* hexagonal Ca₃La₃(BO₃)₅ in P6₃mc: r2SCAN atomic volume 11.8 Å^3/atom; vs observed: volume 11.81 Å³/atom (diffraction)